Calculated properties

formula; space group; system; theory; atomic volume [Å³ per atom]; measured
RuCu3; I4/mmm; -; DFT (r2SCAN); 12.1; -
NaDySe2; R-3m; -; r²SCAN+rVV10; 25.0; -
Tl3UBr6; P21/c; -; r²SCAN+U; 37.7; -
C6H8N2O2; P21/c; at 8 GPa; HSE06+D3(BJ); 6.7; C6H8N2O2 (P21/c) at ambient pressure: volume 9.31 Å³/atom (293 K, diffraction)
zirconium disulphide; P63mc; -1% biaxial strain in the (0001) plane; HSE06+D3; 23.1; -
beryllium diboride; P63/mmc; -; DFT (r2SCAN); 6.5; -
NbMo5W3; Imm2; -; PET-OMat-S (machine-learned potential); 16.2; -
LaAgBr4; C2/m; -; r²SCAN+rVV10; 32.1; -
C28H18N6; P-1; -; rVV10; 9.7; volume 10.11 Å³/atom (273 K, diffraction)
SrMnCoAs2; I-4m2; -; DFT (r2SCAN); 20.4; -
Sc2Co2Zn; Immm; -; DFT (r2SCAN); 15.5; -
La4Ga2Pb3Ge3; C2; -; PET-OMAD-S (machine-learned potential); 27.0; -